Computed values

formula, space group, system, lab value, method, remark, result
cotunnite HfO₂, -, -, HfO2 (P21/c): volume 11.53 Å³/atom (diffraction), r²SCAN+rVV10, -, volume 9.8 A^3/atom
AsInS₄, "I-4, no. 82", "Si substitutional on As, growth conditions most conducive to defect formation", -, r²SCAN+rVV10 with HSE06 band edges, -, energy of defect formation with the Fermi level at the gap centre 0.05 eV
Fe₃Ni, "Cmmm, no. 65", -, -, r2SCAN, -, magnetic moment 2.21 Bohr magnetons per atom
Al₂BiGa₂P₃, "P3m1, no. 156", -, -, SevenNet-0 (machine-learned potential), -, lowest Γ-point phonon frequency excluding acoustic modes (imaginary reported as negative) 31.33 cm⁻¹
Pt₁₂Sn₃V, "P4/mmm, no. 123", -, -, r2SCAN, -, vanadium electric field gradient (Vzz) -3.34 ×10²¹ V/m²; ηQ(V) 0.00; magnitude of e²qQ/h at the V site 4.20 MHz; highest nuclear quadrupole resonance frequency of vanadium 0.900 MHz
GaRhSr, "P4/nmm, no. 129", "(100)-oriented surface, thickness t = 13.1 Å", -, r²SCAN+SOC, doubtful, "near-Fermi-level density of states (DOS, window half-width ≈ 0.2 eV) 0.553 states/eV per atom"
CuNiTe, "F-43m, no. 216", "(110)-oriented surface, thickness t = 10.2 Å", -, OFR2, -, E_vac − EF 4.72 eV
AsGaPd₅, "P4/mmm, no. 123", -, -, r2SCAN, -, Pd 4d projected DOS at the Fermi level (states/eV per Pd atom) 0.086; Ga 4s projected DOS at the Fermi level (states/eV per Ga atom) 0.036; Ga 4p projected DOS at the Fermi level (states/eV per Ga atom) 0.12; As 4s projected DOS at the Fermi level (states/eV per As atom) 0.013; As 4p projected DOS at the Fermi level (states/eV per As atom) 0.18
AuS₂, "Pa-3, no. 205", -, -, r2SCAN, -, "near-Fermi-level density of states (DOS, window half-width ≈ 0.4 eV) 0.412 states/eV per atom"
Ti2Rh, I4/mmm, -, -, SCAN, -, "near-Fermi-level density of states (DOS, window half-width ≈ 0.4 eV) 0.565 states/eV per atom"
LaO₈RbS₂, "P2/c, no. 13", -, -, HSE06, -, theoretical bandgap 7.57 eV
Br₉Cs₃Li₂Np, "P-3m1, no. 164", -, -, r²SCAN+rVV10, -, m*_DOS (electrons) 8.7 m_0; Nc at 300 K 6.5e+20 per cm³; spacing of the two lowest conduction bands in the spin channel of the CBM 0.00 eV; hole eff. mass 2.6 m_0; hole DOS effective mass 5.5 m_0; effective density of states at the valence band edge at 300 K 3.2e+20 per cm³
La3Au3Bi4, I-43d, holes, -, HSE06 + SOC, -, thermoelectric power at 900 K and a carrier density of 1e+18 cm⁻³ -217 μV/K; thermoelectric power at 900 K and a carrier density of 1e+19 cm⁻³ -111 μV/K; thermoelectric power at 900 K and a carrier density of 1e+20 cm⁻³ 277 μV/K; thermoelectric power at 900 K and a carrier density of 1e+21 cm⁻³ 129 μV/K
Ge₂P₄Sr₃, "P2₁/c, no. 14", -, -, r²SCAN+rVV10, -, 4s orbital population per Ge atom (occupied states) 1.3; occupied Ge 4s band centre relative to the VBM -9.30 eV; 4p orbital population per Ge atom (occupied states) 2.5; 3p orbital population per P atom (occupied states) 4.3; occupied P 3p band centre relative to the VBM -1.89 eV
ordered Zr₀.₅Ti₀.₅B₂, "Immm, no. 71", -, -, PET-MAD-S 1.6 (machine-learned potential), -, volume 9.5 A^3/atom
Si₂Zr, "Cmcm, no. 63", -2% equibiaxial strain in (001), -, PET-OMat-S (machine-learned potential), -, lowest Γ-point phonon frequency excluding acoustic modes (imaginary reported as negative) 154.3 cm⁻¹
GeIr₃Si₂, "Pnma, no. 62", (001)-oriented surface, -, r2SCAN, -, E_vac − EF 4.64 eV
CoIn₆Y₂, "Cmmm, no. 65", -, -, r2SCAN, -, crystallographic density Dx 6.98 g/cm^3; signed distance to the hull of all other phases (positive above) 215 meV atom⁻¹; cohesive energy 3.29 eV per atom; N(EF) 0.53 per eV per atom
Fe₃Ir, "Fm-3m, no. 225", -, -, r2SCAN, -, d ln μ/d ln V of the magnetic moment μ 0.37; inverse volume compressibility 222 GPa
Ga₄Sb₂SeSn, "I-42m, no. 121", -, -, r²SCAN+rVV10, -, root-mean-square displacement of gallium along the c axis at 298 K 0.113 Å; root-mean-square displacement of gallium perpendicular to the c axis at 298 K 0.113 Å; root-mean-square displacement of tin along the c axis at 298 K 0.109 Å; root-mean-square displacement of tin perpendicular to the c axis at 298 K 0.107 Å; root-mean-square displacement of antimony along the c axis at 298 K 0.103 Å; root-mean-square displacement of antimony perpendicular to the c axis at 298 K 0.104 Å
AsCrFeMn, "F-43m, no. 216", -, -, r2SCAN, -, E_f -0.01 eV per atom
BeAl2SiAs4, I-42m, -, -, AM05, -, hole conductivity effective mass (directional harmonic mean) 0.242 m_0
AsO₈Sr₃V, "R3m, no. 160", -, -, PET-MAD-S 1.6 (machine-learned potential), -, arithmetic mean of the Voigt and Reuss shear moduli 41.38 GPa; Young's modulus (Voigt–Reuss–Hill average) 107.9 GPa; frequency of the highest optical mode at Γ in the computed cell 880.1 cm⁻¹; ν (Hill average) 0.304; polycrystalline longitudinal sound velocity 5.577 km s⁻¹; polycrystalline transverse sound velocity 2.962 km s⁻¹
CsOH, Pnma, "interstitial H, in the growth that favours it most", -, r²SCAN with HSE06 band edges, -, "defect formation energy ΔHD,q (q = +1, EF = EV) -2.38 eV; defect formation energy ΔHD,q (q = -1, EF = EV) 5.35 eV"